First-principles data

r2SCAN+U gives Na3Ni3PtO8 in R-3 a formation enthalpy of -1.26 eV per atom.
PBE+D3(BJ) gives HgSeTeZn in R3m a formation enthalpy of -0.37 eV per atom.
DFT-r2SCAN predicts that fluorite-type cobalt dihydride has a formation enthalpy of 0.15 eV per atom.
r2SCAN+rVV10 gives Br4Ge2I3La6 in C2/m a formation enthalpy of -1.69 eV per atom.
r2SCAN+rVV10 predicts that LaPtSn in F-43m has a formation enthalpy of -1.00 eV per atom.
DFT-r2SCAN predicts that BiI6Li2Y in P2_1/m has a formation enthalpy of -1.23 eV per atom.
r2SCAN+U gives Cr8O21 in P1 a formation enthalpy of -1.66 eV per atom. In experiments on Cr8O21 (P-1), the formation enthalpy is -4677.7 kJ/mol (298 K).
r2SCAN+rVV10 predicts that RbSe3Ta in Cm (no spin) has a formation enthalpy of -1.08 eV per atom.
DFT-r2SCAN gives CaGaO6SbSr in R3 a formation enthalpy of -2.46 eV per atom.
DFT-PBE predicts that CsPt2 in Cmmm has a formation enthalpy of 0.10 eV per atom.
DFT-r2SCAN gives PtReRh in Imm2 a formation enthalpy of -0.18 eV per atom.
DFT-r2SCAN gives Mo5P2Si in Fmmm (no spin) a formation enthalpy of -0.36 eV per atom.
DFT-HSE06 predicts that BKO4Si in P-6 has a formation enthalpy of -2.59 eV per atom.
DFT-r2SCAN gives OZr9 in C2/m a formation enthalpy of -0.58 eV per atom.
DFT-r2SCAN predicts that Ba2Nb3O7 in P4/mmm has a formation enthalpy of -2.98 eV per atom.
r2SCAN+rVV10 gives double perovskite MgO6Pb2Te in R-3 a formation enthalpy of -1.69 eV per atom.
WC predicts that zircon-type lutetium orthovanadate in I4_1/amd (remark: doubtful: it includes the strain energy of another functional's geometry) has a formation enthalpy of -3.12 eV per atom.
DFT-PBEsol predicts that phosphorus oxynitride in P-62c has a formation enthalpy of -1.18 eV per atom. As measured, PON (alloy, I-42d) has a formation enthalpy of -371.7 kJ/mol (298 K, high-temperature solution calorimetry in sodium molybdate melt).
DFT-r2SCAN gives CaRe3B4 in P63/m a formation enthalpy of -0.19 eV per atom.
DFT-PBEsol predicts that gallium bismuthide in P4/nmm (remark: doubtful: it includes the strain energy of another functional's geometry) has a formation enthalpy of 0.05 eV per atom.
DFT-PBE predicts that C2MoNZr2 in P3m1 (remark: doubtful: it includes the strain energy of another functional's geometry) has a formation enthalpy of -0.87 eV per atom.
DFT-r2SCAN gives Ac2Ba5Nb16O40 in P2/m (no spin) a formation enthalpy of -3.01 eV per atom.
r2SCAN+rVV10 predicts that Pb2BiI in R-3m has a formation enthalpy of -0.26 eV per atom.
HSEsol gives Br6CuLiSn in R3 a formation enthalpy of -0.84 eV per atom.